Experimentally, Ca2ZnN2 (I4/mmm) has a band gap of 1.6 eV (crystalline Ca2ZnN2, powder).
Q: What does PBEsol give for Ca2ZnN2 (I4/mmm, #139)?
A: The calculated band gap is 0.66 eV.

Q: What does revPBE give for Mg3InAlO6 (R3m)?
A: The hole mass (harmonic mean over directions) is 3.930 m_e.

Q: What does PET-OMAD-S (machine-learned potential) give for WC-type molybdenum phosphide?
A: The shear modulus (Hill average) is 111.8 GPa, the Young's modulus (Hill average) is 286.5 GPa, the elastic constant C11 is 301.5 GPa, the elastic constant C12 is 126.4 GPa, the elastic constant C13 is 185.7 GPa and the elastic constant C33 is 427.5 GPa.

Task: estimate the r²SCAN+rVV10 result for Sn2(PO4)I (Ama2, #40).
Answer: bulk modulus 30 GPa

Task: estimate the r²SCAN's bands with HSE06's correction to the gap (without spin-orbit coupling) result for chalcopyrite silver indium sulfide (I-42d, #122) (temperature: 600, doping: 18).
Answer: calculated band gap of the bands used, negative for an overlap 1.51 eV

Q: What does PBE+D3(BJ) give for a sheet of WMoS4 (Pm, #6) (1-layer)?
A: The cleavage energy is 0.54 J/m2.

Q: What does vdW-DF3-opt2 give for lanthanum oxybromide (LaOBr) (R-3m, #166)?
A: The energy of formation is -3.04 eV/atom.

Q: What does PBE give for Ni2AgSi (Fm-3m, #225)?
A: The density of states within about 0.2 eV of the Fermi level is 0.534 states/eV per atom and the mean Fermi velocity is 6.141 10⁵ m/s.